Simulation summary

PET-OMat-S (machine-learned potential) run on InAl2PAs2 in I-4m2, -0.75% biaxial strain in the (001) plane finished: mean lattice thermal conductivity at 300 K = 17.19 W/(m K), lattice thermal conductivity across the c axis at 300 K = 19.95 W/(m K), mean lattice thermal conductivity at 300 K with a single isotope of each element = 17.22 W/(m K)
PET-OMat-S (machine-learned potential) run on cubic HfNiGe in #216 (remark: doubtful) finished: mean lattice thermal conductivity at 300 K = 16.92 W/(m K), mean lattice thermal conductivity at 300 K with a single isotope of each element = 17.66 W/(m K)
PET-OMat-S+D3(BJ) (machine-learned potential) run on wurtzite ZnO in #186, +2.25% isotropic strain within the (0001) plane finished: mean lattice thermal conductivity at 300 K = 42.25 W/(m K), lattice thermal conductivity across the c axis at 300 K = 40.54 W/(m K), lattice thermal conductivity along the c axis at 300 K = 45.66 W/(m K), mean lattice thermal conductivity at 300 K with a single isotope of each element = 46.09 W/(m K); vs lab value: unstrained ZnO (P63mc): thermal conductivity = 60 W/(m K) (ceramic, 298 K, 0.5% porosity), thermal conductivity = 54 W/(m K) (single crystal, along c, 300 K); unstrained ZnO (wurtzite, P63mc): thermal conductivity = 60 W/(m K) (in the basal plane)
PET-MAD-S 1.6+D3(BJ) (machine-learned potential) run on tetragonal ordered Cd0.5Zn0.5S in #115, under an applied pressure of 2 GPa finished: mean lattice thermal conductivity at 300 K = 11.62 W/(m K), lattice thermal conductivity across the c axis at 300 K = 12.62 W/(m K), lattice thermal conductivity along the c axis at 300 K = 9.616 W/(m K), mean lattice thermal conductivity at 300 K with a single isotope of each element = 12.37 W/(m K)
PET-MAD-S 1.6 (machine-learned potential) run on naquite (FeSi) finished: mean lattice thermal conductivity at 300 K = 17.10 W/(m K), mean lattice thermal conductivity at 300 K with a single isotope of each element = 17.38 W/(m K); vs lab value: thermal conductivity = 10 W/(m K) (298 K)
PET-OMat-S (machine-learned potential) run on trigonal CaMg2As2 in #164, under an applied pressure of 2 GPa finished: mean lattice thermal conductivity at 300 K = 6.484 W/(m K), lattice thermal conductivity across the c axis at 300 K = 6.726 W/(m K), lattice thermal conductivity along the c axis at 300 K = 6.000 W/(m K), mean lattice thermal conductivity at 300 K with a single isotope of each element = 6.560 W/(m K)
DFT (PBEsol) run on cubic diamond (C), under an applied pressure of 16 GPa finished: mean lattice thermal conductivity at 300 K = 2734 W/(m K), mean lattice thermal conductivity at 300 K with a single isotope of each element = 3693 W/(m K); vs lab value: C (Fd-3m) at ambient pressure: thermal conductivity = 2200 W/(m K) (300 K)